According to r²SCAN, Ca2LaPdPt2Sn3 (Amm2) has a bulk modulus of 88 GPa. At the r²SCAN level, Ti3Sn (Pmmn) (-1% uniaxial strain along [001]) shows a longest distance from Sn to its first shell of neighbours of 3.039 Å and a mean transverse strain of 0.251 %. At the r²SCAN level, InTiTaO₆ (P3̄1c, No. 163) shows an energy above hull of 41 meV/atom, a cohesive energy of 6.39 eV/atom, a density of 6.97 g/cm³ and a formation energy with spin-orbit coupling of -2.820 eV/atom. At the r²SCAN level, Ba₂Au₃Zn₆ (P6̄2m, No. 189) shows a unscreened plasma energy of free electrons of 4.24 eV, a least unscreened plasma energy over polarisations of 3.79 eV, a lowest plasmon of 9.50 eV, a plasmonic quality −ε1/ε2 at 633 nm of 0.73, a sunlight absorbed by an opaque piece of 29 % and a daylight through a 10 nm film of 27 %. According to r²SCAN, Cu₅O₄(AsO₄)₂ (P1̄, No. 2) has a bulk modulus of 73 GPa. According to BEEF-vdW, LaTiPd2 (P4/mmm) has a volume of 20.2 Å³ per atom. At the HSE level, AgNb2O6 (P21/c) shows an electronic permittivity of 6.59, a refractive index of 2.57, a birefringence of 0.334, a reflectance below the gap of 0.193 and an electronic polarisability of 17.4 Å³ per formula unit. Experiment gives CuSe2O5 (C2/c) an ordered moment of 0.52 μB (monoclinic, single crystal, for Cu, 6 K, single-crystal neutron diffraction). According to r2SCAN+D3(BJ), copper diselenite (C2/c, No. 15) (remark: not the ground state) has a largest spin moment on one atom of 0.671 μB.